According to HSE06, Mo replacing vanadium (Mo$_{V}$) in apatite-type V$_{3}$Ba$_{5}$O$_{12}$F has a (+/0) charge transition level above the VBM of 4.29 eV, a (+/0) charge transition level below the CBM of 1.40 eV, a (0/−) charge transition level above the VBM of 5.35 eV and a (0/−) charge transition level below the CBM of 0.33 eV.
At the SevenNet-l3i5 (machine-learned potential) level, the Mg-La compound MgLa$_{2}$ in No. 63 ((001) biaxial strain, ε = -1%) shows a strain energy E$_{s}$ of 1.109 meV atom⁻¹ and a mean biaxial stress (tension positive) of -0.540 GPa.
At the r2SCAN level, Al8 Cu4 Ho1 in I4/mmm shows a real dielectric function ε$_{1}$(633 nm) of -3.3 and an imaginary part of the dielectric function at 633 nm of 34.
According to r2SCAN, Th2CTe in R-3m has a modulus of elasticity in shear of 57 GPa and a tensile modulus of 145 GPa.
At the r2SCAN with HSE06 band edges level, the HfSi/Si(001) interface, with In segregated at the interface (remark: this method failed its lab check) shows a φ$_{Bn}$ of 0.50 eV and a φ$_{Bp}$ of 0.61 eV.
According to r2SCAN+rVV10, a Rb$_{2}$Se(111) (Fm$\bar{3}$m)/ZrO$_{2}$(111) (Fm$\bar{3}$m) junction has an ideal work of separation (W$_{sep}$) of 0.216 J m⁻², a shortest nearest-neighbour distance across the interface of 3.07 Å and a potential step due to the interface dipole of -0.525 eV.
When HfSrO3 (Pnma) is measured, the band gap is 6.1 eV (film, spectroscopic ellipsometry). At the r2SCAN0 level, tetragonal HfSrO$_{3}$ in No. 140 (+0.75% [110] uniaxial strain) shows a calculated direct band gap of 6.792 eV.
At the HSE06 + SOC level, negative charge carriers (e⁻) in CuBS$_{2}$ in No. 4 shows a peak relaxation-time-normalized power factor at 300 K of 15 ×10¹⁰ W/(m K² s), a peak relaxation-time-normalized power factor at 600 K of 31 ×10¹⁰ W/(m K² s) and a peak relaxation-time-normalized power factor at 900 K of 44 ×10¹⁰ W/(m K² s).
According to r2SCAN, melt-quenched amorphous TiO$_{2}$-BaO-GeO$_{2}$-SiO$_{2}$ (30 mol% BaO, 11 mol% GeO$_{2}$ and 8 mol% SiO$_{2}$, balance TiO$_{2}$) (remark: a learned potential made the glass) has an ε(0) of 15.922.
According to r2SCAN, Rb2Li2SrF7 in C2/m has a shortest Li–F distance of 1.87 Å, a shortest Sr–F distance of 2.46 Å and a shortest Rb–F distance of 2.81 Å.
At the r2SCAN level, the Zr-Ru-Al compound Zr$_{2}$Ru$_{3}$Al in No. 123 shows a zz component of the Zr electric-field-gradient tensor in its principal axis system of 0.20 ×10²¹ V/m², an asymmetry parameter of the electric field gradient at Zr of 0.00, an abs(C$_{Q}$) for Zr of 0.852 MHz, a frequency of the uppermost Zr NQR line of 0.255 MHz, a zz component of the Al electric-field-gradient tensor in its principal axis system of -1.19 ×10²¹ V/m² and an asymmetry parameter of the electric field gradient at Al of 0.00.
At the r2SCAN shifted to the HSE06 gap level, cesium rubidium cadmium germanide (CsRbCdGe) in No. 38 shows a n$_{a}$(589 nm) of 4.01, a RI at 589 nm (along b) of 2.75 and a refractive index n in the crystallographic c direction at λ = 589 nm of 3.71.
At the r2SCAN level, sodium bismuth chromium sulfide (Na$_{3}$BiCr$_{2}$S$_{6}$) in No. 12 shows a density-of-states mass of conduction electrons of 1.6 m_0, an effective DOS N$_{c}$ (T = 300 K) of 5.3e+19 cm^-3, an energy difference from the first conduction band to the next with the same spin of 0.11 eV, a separation between E$_{c}$↑ and E$_{c}$↓ of 0.85 eV, an effective mass of holes of 3.1 m_0 and a hole DOS effective mass of 2.2 m_0.
At the r2SCAN level, europium rhodium germanide (EuRh$_{2}$Ge$_{2}$) in No. 139 shows a Eu 5d projected DOS at the Fermi level (states/eV per Eu atom) of 0.36, a Eu 4f projected DOS at the Fermi level (states/eV per Eu atom) of 0.88, a Rh 4d projected DOS at the Fermi level (states/eV per Rh atom) of 0.31, a Ge 4s projected DOS at the Fermi level (states/eV per Ge atom) of 0.028 and a Ge 4p projected DOS at the Fermi level (states/eV per Ge atom) of 0.21.
According to r2SCAN, Rb3Np2O5F2 in I4/mmm has a calculated E$_{gap}$ of 0.83 eV.
According to HSE06, AlAg$_{4}$Te$_{2}$I$_{3}$ in No. 119 has a calculated direct band gap of 1.68 eV.
According to r2SCAN, orthorhombic LaBO$_{3}$ has an average net Bader charge per La atom of 2.26 e, an average net Bader charge per B atom of 2.39 e and an average net Bader charge per O atom of -1.55 e.
According to r2SCAN, the La-Au-Zn-Ga compound La$_{2}$Au$_{4}$Zn$_{3}$Ga in No. 115 has a Zn 3d electron count per atom (filled states) of 10, an occupied Zn 3d band center relative to the Fermi level of -7.51 eV, a Ga 4s electron count per atom (filled states) of 1.4, an occupied Ga 4s band center relative to the Fermi level of -6.43 eV, a Ga 4p electron count per atom (filled states) of 2.7 and an occupied Ga 4p band center relative to the Fermi level of -2.83 eV.
At the the study of a defect (r2SCAN, against HSE06's band edges, with one trapped carrier's self-interaction removed) level, Li replacing Mg (LiMg) in Hg$_{2}$Mg$_{2}$OF$_{6}$ in No. 227 shows a defect formation energy E$_{f}$ (E$_{F}$ at midgap, most favorable chemical potentials) of 1.66 eV.
At the PBEsol level, Hf5N4 in I4/m (-3.6% biaxial strain in the (110) plane) (remark: doubtful: the k-mesh, or the interpolation on it, may be too coarse) shows a density of states N(E) averaged over approximately E$_{F}$ ± 0.2 eV of 0.390 states/eV per atom.
Measurements on Sm2Si2O7 (P21/c) find a density of 5.2 g/cm³ (monoclinic). At the r2SCAN level, Sm2Si2O7 in P21/c (remark: 4f levels left out) shows an E$_{hull}$ of 0.0 meV atom⁻¹ and a density ρ of 5.89 g/cm^3.
At the r2SCAN level, the Li-Y compound LiY in No. 12 (remark: the magnetic order is undecided) shows a net magnetic moment μ of 0.00 Bohr magnetons per atom.
According to r2SCAN, barium vanadium oxide (BaVO$_{3}$) in No. 194 has a formation energy per atom of -2.96 eV/atom.
At the PBEsol level, beryllium zinc selenide (Be$_{4}$ZnSe$_{5}$) in No. 119 shows a lowest ω$_{opt}$(Γ) (< 0 if imaginary) of 68.01 cm^-1, a one-third of the trace of the high-frequency dielectric tensor of 6.347, a long-wavelength refractive index n$_{∞}$ averaged over polarisation directions of 2.519 and a birefringence (n$_{e}$ − n$_{o}$) of 0.013.
According to r2SCAN shifted to the HSE06 gap, cerium yttrium sulfide (CeYS$_{3}$) in No. 62 has a calculated E$_{onset}$ − E$_{g}$ of 0.04 eV, an energy at which direct absorption first reaches 10 per micrometre of 3.74 eV, a linear absorption coefficient (direct transitions, 589 nm) of 5.0 per μm and a photovoltaic efficiency limit of a 0.5 μm film from direct optical transitions of 29.0 %.
According to a learned potential, harmonic, on a structure that the potential relaxed and DFT didn't, ZnO$_{3}$H$_{4}$ in No. 146 has a wavenumber of the lowest-lying q = 0 optical phonon computed with an ML potential (negative for an unstable mode) of 70 cm^-1, a MLIP highest zone-center phonon frequency without the non-analytical correction of 3744 cm^-1, a lowest phonon frequency at cell-doubling wavevectors from a machine-learning potential (negative if imaginary) of 33 cm^-1, a wavenumber of the largest imaginary mode from a machine-learned force field (written as negative, 0 if absent) of 0 cm^-1, a maximum phonon frequency (machine-learning potential) of 3744 cm^-1 and a MLIP-predicted mean phonon wavenumber of 1033 cm^-1.
At the r2SCAN level, Ra$_{2}$RbIO$_{6}$ in No. 148 shows a zz component of the I electric-field-gradient tensor in its principal axis system of -0.048 ×10²¹ V/m², an asymmetry parameter of the electric field gradient at I of 0.00, an abs(C$_{Q}$) for I of 0.802 MHz, a frequency of the uppermost I NQR line of 0.241 MHz, a zz component of the O electric-field-gradient tensor in its principal axis system of 13.3 ×10²¹ V/m² and an asymmetry parameter of the electric field gradient at O of 0.09.
At the GW (G₀W₀@r2SCAN) level, magnesium cadmium telluride (Mg$_{2}$CdTe$_{3}$) in No. 9 shows a calculated E$_{gap}$ of 3.28 eV.
At the r2SCAN level, Pa15TiN16 in Im-3m shows a net magnetic moment μ of 0.00 Bohr magnetons per atom.
According to r2SCAN+rVV10, chromium tantalum selenide (CrTa$_{2}$Se$_{6}$) in No. 12 has a Cr 3d electron count per atom (filled states) of 4.8, an occupied Cr 3d band center relative to the Fermi level of -2.78 eV, a Ta 5d electron count per atom (filled states) of 3.7, a Se 4p electron count per atom (filled states) of 4.4 and an occupied Se 4p band center relative to the Fermi level of -3.59 eV.
At the r2SCAN level, NdAg2Ge2 in I4/mmm shows an average net Bader charge per Nd atom of 1.58 e, an average net Bader charge per Ag atom of -0.25 e and an average net Bader charge per Ge atom of -0.54 e.
At the r2SCAN level, Fe3Co4 in R-3m (remark: metallic, and in good metals electrons carry most of the heat) shows a K/G of 1.70, a P-wave velocity V$_{P}$ of 6.51 km s⁻¹, a transverse elastic wave velocity v$_{t}$ of 3.74 km s⁻¹, an average elastic wave velocity v$_{m}$ of 4.15 km s⁻¹, a T$_{D}$ of 551 K and a minimum lattice thermal conductivity of 1.5 W/mK.